Calculated properties

scandium metaphosphate in R3
functional: DFT (r2SCAN)
volume: 17.9 Å3/atom
measured: ScP3O9 (I-43d): volume = 14.24 Å³/atom (diffraction)

Zr3As2 in Pnma
functional: DFT (r2SCAN)
heat of formation: -1.20 eV atom⁻¹

Ni3LiO4 in I4122
functional: hybrid DFT (HSE06)
highest magnetic moment on any atom: 1.68 μB
μ_0M_s: 0.17 T

cubic barium difluoride, P = 10 GPa
functional: LDA (VWN)
effective mass of electrons: 0.47 m₀

ReLi2P2 in P4/mbm
functional: the learned potential PET-MAD, at its own relaxed structure and not DFT's
MLIP-relaxed volume: 13.49 Å3/atom
MLIP formation energy (MLIP-relaxed structures): -0.483 eV atom⁻¹
MLIP energy above competing phases (MLIP-relaxed structures): 144 meV/atom

IrO2F2 in Cc
functional: DFT (r2SCAN)
calculated density: 6.99 g/cm^3
ΔE vs. competing phases: 74 meV/atom
cohesive energy: 3.99 eV atom⁻¹

Ga3Zn2Cu3S8 in P222
functional: DFT (r2SCAN)
total magnetic moment per atom: 0.00 μB per atom

Tc4Mo4Zr in I4/mmm
functional: DFT (r2SCAN)
calculated density: 10.23 g/cm^3
ΔE vs. competing phases: 118 meV/atom
cohesive energy: 5.93 eV atom⁻¹
total density of states (TDOS) at E_F: 0.70 per eV per atom

Rb2LiGaF6 in Fm-3m
functional: hybrid DFT (HSE06)
calculated smallest valence-to-conduction band separation at the same k-point: 8.97 eV

Ac2MgSe4 in Pnma
functional: hybrid DFT (HSE06)
total magnetic moment per atom: 0.00 μB per atom

Na2LuScO4 in R-3m, temperature: 300
functional: Boltzmann equation in PET-MAD (on a structure that the potential relaxed and DFT didn't)
MLIP-BTE mean free path Λ_50 at 50% thermal conductivity accumulation at 300 K: 17.8 nm

IrAlSi in C2/m
functional: DFT (r2SCAN)
calculated density: 9.35 g/cm^3
cohesive energy: 5.83 eV atom⁻¹
total density of states (TDOS) at E_F: 0.18 per eV per atom

HfTlCsO3 in Ama2
functional: hybrid DFT (HSE06)
total magnetic moment per atom: 0.00 μB per atom

La3SrTe2 in I4mm
functional: PBEsol with the coupling to phonons
electronic specific heat coefficient γ: 20.23 mJ/(mol K²)

CdTe with 20% ZnTe, doped with 10^17.6 cm⁻³ As, grown at 520 °C with anion share 0.2
functional: r2SCAN
remark: in holes, at the solubility limit
log10 doping limit (cm⁻³): 19.30

SnNb2Ta in P42/mmc
functional: DFT (r2SCAN)
calculated density: 10.83 g/cm^3
ΔE vs. competing phases: -4 meV/atom
cohesive energy: 6.20 eV atom⁻¹
total density of states (TDOS) at E_F: 1.07 per eV per atom

lithium aluminum disulfide in Pna21
functional: r2SCAN+rVV10
maximum electromechanical coupling coefficient k_t²: 2.5 %
maximum longitudinal piezoelectric strain coefficient: 6.1 pC/N
piezoelectric coefficient e_33 along the direction of its maximum: 0.38 C m⁻²
maximum e31,f: 0.34 C m⁻²
maximum piezoelectric voltage constant g_33: 97.5 mV m/N
maximum energy harvesting figure of merit e31,f²/ε: 1.9 GPa

Na3Li3Sb2 in P-6m2
functional: DFT (PBEsol)
effective mass of electrons: 0.12 m₀

SnBi2I2 in R-3m
functional: vdW-DF3-opt2
total magnetic moment per atom: 0.00 μB per atom

TaZrB4 in P6/mmm
functional: DFT (r2SCAN)
calculated density: 9.05 g/cm^3
cohesive energy: 7.29 eV atom⁻¹
total density of states (TDOS) at E_F: 0.21 per eV per atom

ordered W0.25Mo0.75O3 in Pm
functional: DFT (r2SCAN)
calculated density: 4.99 g/cm^3
ΔE vs. competing phases: 60 meV/atom
cohesive energy: 5.75 eV atom⁻¹
total density of states (TDOS) at E_F: 0.06 per eV per atom

CrLi2I6 in C2/m
functional: r2SCAN+rVV10
calculated density: 4.88 g/cm^3
ΔE vs. competing phases: 128 meV/atom
cohesive energy: 2.51 eV atom⁻¹

Co4CuS4 in P-42m
functional: DFT (r2SCAN)
calculated density: 4.89 g/cm^3
cohesive energy: 4.19 eV atom⁻¹
total density of states (TDOS) at E_F: 0.132 per eV per atom

cubic cesium tribromogermanate in Pm-3m, using the CsCdBr3 cell parameters
functional: PBE+D3(BJ)+SOC
remark: doubtful: the gap is so narrow that the bands may be inverted
effective mass of electrons: 0.06 m₀

c-boron nitride
functional: DFT (PBEsol)
orientation-averaged phonon thermal conductivity at 300 K: 899.3 W/(m·K)
directionally averaged lattice thermal conductivity at 300 K without isotope scattering: 1902 W/(m·K)
measured: thermal conductivity = 7.4 W/(cm K) (zinc blende, 300 K, highest experimentally achieved)

dipotassium pentafluoroaluminate in P4/mmm
functional: DFT (r2SCAN)
total magnetic moment per atom: 0.00 μB per atom

defect chalcopyrite HgAl2Se4 in I-4
functional: DFT (PBEsol)
elastic tensor component C33: 53.72 GPa
elastic tensor component C44: 29.63 GPa
ν_VRH: 0.267
polycrystalline longitudinal sound velocity: 3.451 km s⁻¹
isotropic aggregate V_S: 1.946 km s⁻¹
θ_D from elastic constants: 219.4 K

Na6C4N4 in C2/m
functional: DFT (r2SCAN)
calculated density: 2.12 g/cm^3
ΔE vs. competing phases: 58 meV/atom
cohesive energy: 4.36 eV atom⁻¹

Be2Pd2Rh in I4/mmm
functional: anisotropic Eliashberg theory in PBEsol
critical temperature within the anisotropic Migdal–Eliashberg formalism: 0.1 K

WMnKF6 in R3
functional: r2SCAN+U
highest magnetic moment on any atom: 4.26 μB
μ_0M_s: 0.16 T
energy gain of the FM state over the most stable alternative spin configuration: -6 meV per magnetic atom

cubic tripotassium bismuthide in Fm-3m, P = 0.5 GPa
functional: GLLB-SC
effective mass of electrons: 0.16 m₀

BiTeAt in P-3m1
functional: HSE06 with spin-orbit coupling
HSE06+SOC band gap: 0.15 eV
E_inv (HSE06, negative for inverted bands): -0.34 eV
HSE06 topological band gap: 0.15 eV